Computed values

Q: What does HSE06@PBE give for K2HgO2 [I4/mmm, tetragonal]?
A: The theoretical minimum vertical band gap is 3.740 eV.

Measurements on Al2GaN3 (alloy, P63mc) find a band gap of 4.87 eV (film, optical transmittance and reflectance).
Q: What does DFT (PBEsol) give for Al2GaN3 [I4/mmm, tetragonal] (at the lattice parameters of Sc2GaN3)?
A: The theoretical minimum vertical band gap is 1.523 eV.

Measurements on TiO2 (anatase, I41/amd) find a smallest direct gap of 3.5 eV.
Task: estimate the HSE06 hybrid DFT result for TiO2-II [Pbcn].
Answer: theoretical minimum vertical band gap 4.122 eV

Task: estimate the PBE0@PBE result for Pb3Ge3WO12 [R3, rhombohedral] ((0001) biaxial strain, ε = +2%).
Answer: theoretical minimum vertical band gap 5.880 eV

Q: What does GW (G₀W₀@PBE) give for In3ScN4 [P3m1]?
A: The theoretical minimum vertical band gap is 1.001 eV.

Experimentally, unstrained Si (diamond structure, Fd-3m) has a smallest direct gap of 3.35 eV (at Gamma point).
Q: What does DFT (PBE) give for hexagonal diamond Si [P63/mmc] (+2.4% uniaxial strain along [11-20]) (remark: doubtful: the gap is so narrow that the bands may be crossed or inverted)?
A: The theoretical minimum vertical band gap is 0.673 eV.

Q: What does GW (G₀W₀@PBE) give for In2GaP3 [I-4m2, tetragonal] (under biaxial strain of -3% in the (001) plane, other dimensions fixed)?
A: The theoretical minimum vertical band gap is 1.848 eV.

Task: estimate the PBE0@PBE result for BAlN2 [R-3m, rhombohedral].
Answer: theoretical minimum vertical band gap 5.502 eV

As measured, bulk As (Cmce) has a band gap of 0.29 eV (quoted from a scanning tunnelling study).
Q: What does rSCAN give for a two-dimensional crystal of arsenolamprite (As) (2-layer-thick film)?
A: The theoretical minimum vertical band gap is 0.393 eV.

As measured, bulk SnS (alpha-SnS, orthorhombic Pnma) has a smallest direct gap of 1.39 eV (single crystal, 27 K, spectroscopic ellipsometry).
Q: What does HSE06@PBE give for the (010) surface of α-SnS [Pnma] (6.0 Å film)?
A: The theoretical minimum vertical band gap is 1.520 eV.

In the lab, bulk PbO (P4/nmm) shows a smallest direct gap of 2.84 eV (300 K, optical absorption).
Q: What does rev-vdW-DF2 give for a two-dimensional crystal of α-PbO [P4/nmm, tetragonal] (2-layer-thick film)?
A: The theoretical minimum vertical band gap is 2.174 eV.

Q: What does GW (G₀W₀@PBE) give for Rb2PdF6 [Fm-3m, cubic]?
A: The theoretical minimum vertical band gap is 6.090 eV.

Task: estimate the PBEsol+D3 result for a two-dimensional crystal of BiSb3Se3Te3 [Cm, monoclinic] (2-layer-thick film).
Answer: theoretical minimum vertical band gap 0.385 eV

Task: estimate the HSE06@PBE result for GeSi2N4 [Pm] (+1.5% uniaxial strain along [100], other dimensions held).
Answer: theoretical minimum vertical band gap 4.902 eV

Q: What does WC give for La2YLuO6 [P3m1, trigonal]?
A: The theoretical minimum vertical band gap is 4.150 eV.

Task: estimate the DFT (PBE) result for TiSiC2 [P-4m2, tetragonal].
Answer: theoretical minimum vertical band gap 0.315 eV